crystal; space group; case; method; remark; result; experiment
LiAlS2; Pna21; -; DFT-r2SCAN; -; "density 2.05 g/cm³; energy above competing phases -89 meV/atom; cohesive energy 4.24 eV/atom"; -
Ag2SeO4; Fddd; -; DFT-HSE06; -; volume 15.3 Å³/atom; volume 14.60 Å³/atom (diffraction)
Ba1 Cs1 F3; R-3; -; DFT-r2SCAN; -; volume 26.2 Å³/atom; -
silicon(IV) oxide; I-42d; -; DFT-r2SCAN; -; volume 11.1 Å³/atom; SiO2 (P3121): volume 12.62 Å³/atom (diffraction)
Al4BAs5; Imm2; -; SevenNet-0 (machine-learned potential); -; "transverse speed of sound in a polycrystal 2.953 km/s; elastic Debye temperature 353.4 K"; -
SnGe4Pb; I-4m2; -; LAK; doubtful: it includes the strain energy of another functional's geometry; energy of formation 0.15 eV/atom; -
ZnPt; P-6m2; -; BLYP; -; volume 16.1 Å³/atom; ZnPt (P4/mmm): volume 14.40 Å³/atom (diffraction)
I1 Mg2 Sb1; I-42d; -; DFT-PBEsol; -; "change of the mean refractive index with pressure 13.99 10⁻³ per GPa; largest stress-optic coefficient 89.48 per TPa; largest acousto-optic figure of merit for longitudinal sound 13.74 10⁻¹⁵ s³/kg; largest Brillouin figure n⁷p²/ρv 275.7 10⁻⁹ m² s/kg"; -
Al1 Sn1 Sr1; P3m1; -; DFT-r2SCAN; -; bulk modulus 42 GPa; -
C2 K2 Pd1; P-3m1; +1.5% uniaxial deformation along [0001]; PET-OMAD-S (machine-learned potential); -; "energy relative to the unstrained cell 4.076 meV/atom; uniaxial stress, positive in tension 3.625 GPa"; -
zinc blende cadmium monosulfide; F-43m; (110) in-plane biaxial strain of +0.75%; MACE-MPA-0 (machine-learned potential); -; "energy relative to the unstrained cell 0.722 meV/atom; mean in-plane stress, positive in tension 0.588 GPa"; -
galena (lead monosulfide); -; -; HSEsol; -; "theoretical least direct gap 0.60 eV; density 7.76 g/cm³; energy above competing phases -306 meV/atom"; smallest direct gap 0.41 eV (rocksalt, 300 K), density 7.5 g/cm³ (300 K)
CsAsO2; Ama2; -; DFT-HSE06; -; theoretical least direct gap 5.04 eV; -
zinc silicon nitride; P3m1; at p = 9 GPa; MACE-MPA-0 (machine-learned potential); -; volume 10.3 Å³/atom; -
Ti2CN; P-3m1; (10-10) surface, 7.8 Å film; MACE-MPA-0 (machine-learned potential); -; surface energy 2.74 J/m2; -
iron monoxide; C2/c; -; r²SCAN+U; -; net moment 0.00 μB/atom; -
PrIrCuGe2; P4/nmm; -; DFT-PBE; -; bulk modulus 117 GPa; -
Mn1 Ni2 Zn2; R-3m; -; DFT-r2SCAN; -; volume 12.2 Å³/atom; -
CsAgF5; P4/nmm; -; DFT-r2SCAN; -; "largest atomic moment 0.13 μB; magnetisation 0.00 T; lead of parallel spins over the best other order -18 meV per magnetic atom"; -
manganese(II) chromate; I41md; -; r²SCAN+U; -; "largest atomic moment 2.66 μB; magnetisation 1.04 T; size of the spin polarisation at Fermi level 100 %; lead of parallel spins over the best other order 24.8 meV per magnetic atom"; Mn0.5Cr0.5O2 (alloy, orthorhombically distorted rutile, CaCl2 type, Pnnm): saturation moment per atom 0.107 μB
vanadium ferrite; R3m; -; DFT-r2SCAN; -; "density 5.11 g/cm³; energy above competing phases 36 meV/atom; cohesive energy 5.56 eV/atom; states at Fermi level 0.41 per eV per atom"; -
B1 barium monotelluride; -; +1.5% strain along [001], no Poisson relaxation; PW91; -; theoretical band gap 1.51 eV; -
Cd2 Cl7 Tl1(0001) surface; R-3m; -; r²SCAN+rVV10; -; surface ionization energy 7.86 eV; -
Bi1 O6 Sr2 Ta1; Pmm2; at p = 6 GPa; DFT-PBEsol; -; mean electron mass 1.28 m_e; -